How well do first-principles methods describe Au5Sn (R32)?

### Volume
| source | value | notes |
|---|---|---|
| experiment | 17.88 Å³/atom | diffraction |
| DFT-LDA | 17.59 Å³/atom | calculated |
| vdW-DF-cx | 18.06 Å³/atom | calculated |
| AM05 | 17.77 Å³/atom | calculated |
| r²SCAN | 18.39 Å³/atom | calculated |
| GGA-PBE | 18.9 Å³/atom | calculated |
| OFR2 | 18.02 Å³/atom | calculated |
| PET-OMat-S (machine-learned potential) | 18.9 Å³/atom | calculated |
| GGA-PBEsol | 17.88 Å³/atom | calculated |
| vdW-DF3-opt2 | 18.4 Å³/atom | calculated |
| MACE-MPA-0 (machine-learned potential) | 19.01 Å³/atom | calculated |
| optB86b-vdW | 18.39 Å³/atom | calculated |
| HSE | 18.41 Å³/atom | calculated |
| r2SCAN-L | 18.96 Å³/atom | calculated |
| PET-OMAD-S (machine-learned potential) | 17.81 Å³/atom | calculated |

### Formation energy
| source | value | notes |
|---|---|---|
| experiment | -34.8 kJ/mol, or -0.0601 eV/atom | formation enthalpy, ζ′, hcp |
| r2SCAN-L | -0.01 eV/atom | calculated |
| GGA-PBE | -0.048 eV/atom | calculated |
| GGA-PBEsol | -0.064 eV/atom | calculated |
| r2SCAN+rVV10 | -0.018 eV/atom | calculated |
| r²SCAN | -0.009 eV/atom | calculated |
| vdW-DF3-opt2 | -0.05 eV/atom | calculated |
| r2SCAN+SOC | -0.006 eV/atom | calculated |
| PW91 | -0.052 eV/atom | calculated |
| PET-OMat-S (machine-learned potential) | -0.063 eV/atom | calculated |
| PET-OMAD-S (machine-learned potential) | -0.053 eV/atom | calculated |
| vdW-DF2 | 0.011 eV/atom | calculated |
| AM05 | -0.07 eV/atom | calculated |
| DFT-LDA | -0.064 eV/atom | calculated |
| HSE | -0.038 eV/atom | calculated |

### Band gap
| source | value | notes |
|---|---|---|
| experiment | 0 eV | a metal, no gap |
| DFT-LDA | 0.00 eV | calculated |
| r²SCAN | 0.00 eV | calculated |
| SCAN | 0.00 eV | calculated |
| revTPSS | 0.00 eV | calculated |
| GGA-PBE | 0.00 eV | calculated |
| OFR2 | 0.00 eV | calculated |
| PBE+D3(BJ) | 0.00 eV | calculated |
| optPBE-vdW | 0.00 eV | calculated |
| GGA-PBEsol | 0.00 eV | calculated |
| optB88-vdW | 0.00 eV | calculated |
| HSE | 0.00 eV | calculated |
| vdW-DF2 | 0.00 eV | calculated |
| LAK | 0.00 eV | calculated |
| optB86b-vdW | 0.00 eV | calculated |

### Young's modulus
| source | value | notes |
|---|---|---|
| experiment | 62 GPa | resonance |
| experiment | 76 GPa | nanoindentation |
| r2SCAN+rVV10 | 58 GPa | calculated |
| PET-MAD-S 1.6 (machine-learned potential) | 49.26 GPa | calculated |
| GGA-PBEsol | 66 GPa | calculated |
| r²SCAN | 42 GPa | calculated |

### Density
| source | value | notes |
|---|---|---|
| experiment | 17.08 g/cm³ | ζ', hcp |
| experiment | 16300 kg/m³, or 16.3 g/cm³ | ζ' |
| r²SCAN | 16.6 g/cm³ | calculated |
| GGA-PBEsol | 17.09 g/cm³ | calculated |
| DFT-LDA | 17.34 g/cm³ | calculated |
| r2SCAN+rVV10 | 16.91 g/cm³ | calculated |
| GGA-PBE | 16.16 g/cm³ | calculated |